DFT results

When Si(NH2)2F2 (C2/m) is calculated with r²SCAN+rVV10, the formation energy per atom is -1.4 eV atom⁻¹.
When the titanium molybdenum silicide TiMo5Si4 (P4/mmm) is calculated with r²SCAN+D3(BJ)-ATM, the formation energy per atom is -0.1 eV atom⁻¹.
When the Li-Ru-Rh compound LiRu7Rh4 (P-6m2) (no spin) is calculated with r2SCAN, the formation energy per atom is 0.0 eV atom⁻¹.
We ran OFR2 on Al2B2N3As (P3m1) (remark: doubtful: it includes the strain energy of another functional's geometry) and found that its formation energy per atom is -0.3 eV atom⁻¹.
When the potassium tin magnesium telluride K2SnMg2Te4 (C2/m) is calculated with PET-OMat-S (machine-learned potential), the formation energy per atom is -0.8 eV atom⁻¹.
We ran r2SCAN on the Ba-Ni-Cu compound BaNi2Cu3 (Cmcm) and found that its formation energy per atom is 0.0 eV atom⁻¹.
We ran HSE06 on D022 TaNi3 (I4/mmm) (remark: doubtful: it includes the strain energy of another functional's geometry) and found that its formation energy per atom is -0.3 eV atom⁻¹.
We ran r2SCAN on the Ag-Ga-Al compound Ag2GaAl3 (P2_1/m) and found that its formation energy per atom is 0.1 eV atom⁻¹.
When the magnesium tungsten oxide Mg3WO6 (P2_1/c) is calculated with HSE06, the formation energy per atom is -2.5 eV atom⁻¹.
We ran LDA on BeLi2SiTe4 (I-4) (remark: doubtful: it includes the strain energy of another functional's geometry) and found that its formation energy per atom is -0.5 eV atom⁻¹.
We ran HSEsol on Ca8HgGe15O40 (Cm) and found that its formation energy per atom is -2.1 eV atom⁻¹.
When VO2 (C2/m) is calculated with r²SCAN+U, the formation energy per atom is -2.4 eV atom⁻¹. In the lab, VO2 (P21/c) shows a formation enthalpy of -713.8 kJ/mol, or -2.466 eV/atom (298 K, Kubaschewski thermochemical tables).
We ran rVV10 on the Zr-Ta-Ag-Au compound Zr4Ta4AgAu3 (I4mm) (remark: doubtful: it includes the strain energy of another functional's geometry) and found that its formation energy per atom is -0.2 eV atom⁻¹.
When Zr2RhB6 (Pbam) is calculated with r2SCAN, the formation energy per atom is -0.8 eV atom⁻¹.
We ran r²SCAN+rVV10 on the rubidium lead selenide Rb2Pb2Se3 (C2/c) and found that its formation energy per atom is -1.0 eV atom⁻¹.
We ran LDA on the cadmium bismuth oxide Cd4Bi6O13 (Amm2) (remark: doubtful: it includes the strain energy of another functional's geometry) and found that its formation energy per atom is -1.4 eV atom⁻¹.